DFT (r2SCAN) gives Chevrel phase Mo6MgS8 an average volume per atom of 18 Å^3/atom.
PET-MAD-S 1.6 (machine-learned potential) predicts that AuK4Cl3 (Pm-3m) has an average volume per atom of 33 Å^3/atom.
Experimentally, KP (P212121) has a volume of 27.59 Å³/atom (diffraction). r2SCAN+rVV10 gives KP (P212121) an average volume per atom of 27 Å^3/atom.
DFT (r2SCAN) gives La2Pd3AuGe4 (P-4m2) an average volume per atom of 20 Å^3/atom.
DFT (PBEsol) predicts that NiCoRuSi6 (Imm2) (at 6 GPa) has an average volume per atom of 13 Å^3/atom.
PET-MAD-S 1.6 (machine-learned potential) gives SnPb2Mg2S5 (R3m) an average volume per atom of 23 Å^3/atom.
r2SCAN+SOC predicts that Pd4NbHf (Pmmm) has an average volume per atom of 16 Å^3/atom.
DFT (r2SCAN) gives InNi2Zr2 (P4/mbm) an average volume per atom of 17 Å^3/atom.
DFT (r2SCAN) gives Ni2FeTe2 (P21/m) an average volume per atom of 18 Å^3/atom.
r2SCAN+U predicts that MnY3O6 (P4/mmm) has an average volume per atom of 13 Å^3/atom.
PET-MAD-S 1.6 (machine-learned potential) predicts that PtSrAs (P63/mmc) has an average volume per atom of 24 Å^3/atom.
r2SCAN+U+rVV10 gives MnMgTlCl5 (C2/c) an average volume per atom of 26 Å^3/atom.
HISS predicts that Sn2GePb2 (R-3m) has an average volume per atom of 34 Å^3/atom.
r2SCANh gives Sn3CdGeTe4Se (P3m1) an average volume per atom of 32 Å^3/atom.
DFT (PBEsol) predicts that KAuC2 (P4/mmm) has an average volume per atom of 23 Å^3/atom.
TPSS gives Al3B4N6As (R3m) (+1.6% biaxial strain in the (0001) plane) an average volume per atom of 9 Å^3/atom.
DFT (PBEsol) gives LaIrIn2 (Cmcm) an average volume per atom of 23 Å^3/atom.
rVV10 gives Pd5SnSe2 (I4/mmm) (-1.5% biaxial strain in the (001) plane) an average volume per atom of 19 Å^3/atom.
r2SCAN-L gives Nb2TiZr3N6 (C2/m) an average volume per atom of 11 Å^3/atom.
DFT (r2SCAN) gives InMgF6 (Fm-3m) an average volume per atom of 16 Å^3/atom.
DFT (r2SCAN) predicts that Yb2Ba3O5Cl2 (I4/mmm) has an average volume per atom of 20 Å^3/atom.
Experiment gives NaNO2 (Imm2) a volume of 13.83 Å³/atom (diffraction). hybrid DFT (HSE06) gives NaNO2 (Amm2) an average volume per atom of 13 Å^3/atom.
DFT (PBEsol) gives IrRuY (Imma) (+3% biaxial strain in the (001) plane) an average volume per atom of 18 Å^3/atom.
DFT (r2SCAN) gives InLaSr (P3m1) an average volume per atom of 35 Å^3/atom.